DFT results

Ba4Ni3CoS8 in Amm2, #38
functional: DFT-r2SCAN
mean Ba Bader volume: 25.8 Å^3
mean Ni Bader volume: 11.4 Å^3
mean Co Bader volume: 11.3 Å^3
mean S Bader volume: 26.6 Å^3

CaAgP in P-62m, O on P's site, site 2d at 1/3 2/3 0.5
functional: r2SCAN with HSE06 band edges
(0/+1) CTL above the VBM: 0.15 eV
(0/+1) CTL below the CBM: 0.01 eV

La4Cu4O4SeS3 in P4mm
functional: DFT-r2SCAN
remark: signs depend on the cell's orientation
piezo coefficient d15: 4.1 pC/N
piezo coefficient d31: 0.3 pC/N
piezo coefficient d33: 0.3 pC/N

Zr2FeRh in P4/mmm, #123
functional: MACE-MPA-0 (machine-learned potential)
ΔHf: -0.50 eV per atom

Ba3B2S6 in C2/m
functional: r2SCAN+rVV10
ΔHf: -1.62 eV per atom

Ba2TiMoO6 in I4/mmm, #139
functional: r2SCAN+U
mean Ba Bader volume: 20.6 Å^3
mean Ti Bader volume: 6.9 Å^3
mean Mo Bader volume: 10.3 Å^3
mean O Bader volume: 12.2 Å^3

ordered In0.5Ga0.5AlO3 in R-3, #148, under uniaxial strain of +0.5% in the [0001] direction
functional: DFT-HSE06
computed minimum vertical band gap: 5.202 eV

Sr2RhIrIn4 in Amm2, #38
functional: DFT-r2SCAN
average volume per atom: 24.2 Å3/atom

CaMg3O4 in Cmmm
functional: DFT-r2SCAN
energy spacing of the two uppermost valence bands: 0.01 eV

Rb2K2OsO4 in C2/m
functional: DFT-r2SCAN
average volume per atom: 20.1 Å3/atom

NaYCu2Sb2 in P-3m1
functional: DFT-r2SCAN
ΔHf: -0.62 eV per atom

Sr4Ta2O9 in P-3c1, #165
functional: DFT-r2SCAN
theoretical density: 6.21 g/cc
decomposition energy (negative if stable): 42 meV/atom
crystal binding energy relative to isolated atoms: 6.48 eV per atom

SrSbS3 in Pnma, #62
functional: DFT-r2SCAN
stiffness coefficient c44: 33.7 GPa
stiffness coefficient c55: 31.0 GPa
stiffness coefficient c66: 32.7 GPa

PbSn6GeTe8 in Fm-3m
functional: r2SCAN+rVV10
incompressibility: 47 GPa

MoC in P-6m2, #187, at the lattice parameters of VC
functional: DFT (LDA)
DOS within ~0.2 eV of EF: 0.186 states/eV per atom
⟨vF⟩: 6.928 10⁵ m/s

Sc4IrAu2 in R-3m
functional: DFT-r2SCAN
Im ε_inter at ħω = 3 eV: 8.4
Im ε_inter at ħω = 5 eV: 6.6

orthorhombic perovskite SrHfO3 in Pnma, #62
functional: DFT-HSE06
computed electronic band gap: 5.87 eV
measured: SrHfO3 (Pnma): band gap 6.1 eV (film, spectroscopic ellipsometry)

LiSrEuPoO6 in Pc
functional: DFT-r2SCAN
shortest Po–O bond length: 2.03 Å
shortest Li–O bond length: 2.09 Å
shortest Eu–O bond length: 2.30 Å
shortest Sr–O bond length: 2.48 Å

ordered W0.5Mo0.5Pd2(101) surface in P4/mmm, #123, d_slab = 10.6 Å
functional: r2SCAN+SOC
computed electronic band gap: 0.00 eV

SrCo2In2 in I4/mmm
functional: DFT-PBEsol
remark: without LO-TO splitting
maximum zone-center phonon frequency (no LO-TO splitting): 242 cm⁻¹

NbMnPt14 in P4/mmm, neutral Pt vacancy (site 3 of 5), 32-atom cell
functional: DFT-HSE06
remark: doubtful
total spin magnetic moment of the cell: 16.68 Bohr magnetons

NbOBr2 in C2, neutral Br vacancy, site 4c at 0.13 0.04 0.07, Br-rich
functional: r2SCAN+rVV10
formation enthalpy: 2.99 eV

LiBa2CuH6 in Fm-3m, #225
functional: DFT-r2SCAN
Ba 5p electron count per atom (filled states): 6.0
barium 5p band centre (filled states only, valence band top at zero): -13.83 eV
Cu 3d electron count per atom (filled states): 9.8
copper 3d band centre (filled states only, valence band top at zero): -2.54 eV
H 1s electron count per atom (filled states): 1.5
hydrogen 1s band centre (filled states only, valence band top at zero): -4.21 eV

Ca3SiO in Imma, #74, Ho dopant on a Ca site (Ho_Ca), Wyck. 4e, frac. coords [0, 0.25, 0.04]
functional: r2SCAN with HSE06 band edges
remark: further charges may be stable; 4f levels left out
(0/+1) CTL above the VBM: 0.59 eV
(0/+1) CTL below the CBM: 0.00 eV